Simulation summary

## Na2NiSnO4 (C2/m)
r²SCAN+U results
remark: the magnetic order is undecided
net spin moment: 0.17 μB per atom

## AsBiNa2Te4 (P2/m, monoclinic)
r²SCAN+rVV10 results
ΔE(VB1–VB2): 0.17 eV

## NbS6Sn2 (R-3, rhombohedral)
rVV10 results
frequency of the lowest Γ-point optical mode (negative values denote imaginary frequencies): -102.6 1/cm

## Cu4Ga2Hf3 (C2/m, monoclinic)
r2SCAN results
worst-axis ρ0λ: 20.8 ×10⁻¹⁶ Ω m²

## Al2CoSi2 (C2/m, monoclinic)
r2SCAN results
average volume of cobalt atoms by Bader partitioning: 19.4 Å³
average volume of aluminum atoms by Bader partitioning: 6.8 Å³
average volume of silicon atoms by Bader partitioning: 18.3 Å³

## rock-salt magnesium telluride
HSE06 results
calculated energy band gap: 1.08 eV
expt.: MgTe (F-43m): band gap 3.67 eV (2 K)

## 2H-tungsten disulphide (P6_3/mmc, hexagonal), Nb-on-W substitution next to a W monovacancy
HSE06 results
remark: Nb_W–v_W(-3) may not be converged
transition level ε(3−/2−) measured from the VBM: 1.28 eV
transition level ε(3−/2−) measured down from the CBM: 0.23 eV

## A15 V3Sn (Pm-3n), Ir substituting for V, 1 in 24
PBEsol results
substitutional energy: -1.14 eV

## GeMn4Sn3Sr4 (I4mm, tetragonal)
r2SCAN results
remark: not the ground state
heat of formation: -0.48 eV/atom

## Ag2Bi2Sr (P4/nmm, tetragonal), (1 0 0) surface, 4.7 Å thick layer
MACE-MPA-0 (machine-learned potential) results
surface energy: 0.41 J m⁻²

## Y5W2C7 (Cmmm)
r2SCAN results
ε2^inter(3 eV): 12
ε2^inter(5 eV): 7.7

## V5W6Mo (Immm)
r2SCAN results
average interband ε₂ between 800 and 2500 nm: 32

## Ga3Mg4Zn (P4/mmm, tetragonal)
r2SCAN results
worst-axis ρ0λ: 9.66 ×10⁻¹⁶ Ω m²

## LaY5As6 (C2/m), (010) surface, 6.2 Å film
r2SCAN results
DOS near EF (about ±0.2 eV): 0.400 states/eV per atom

## Nb6TaZn (Amm2, orthorhombic)
r2SCAN results
lightness (L*): 84
CIELAB a*: 0.00
color parameter b*: 6
CIELAB chroma C*: 6

## Hf5Ir4Mo (P4/mmm, tetragonal)
SevenNet-l3i5 (machine-learned potential) results
frequency of the lowest Γ-point optical mode (negative values denote imaginary frequencies): 19.67 1/cm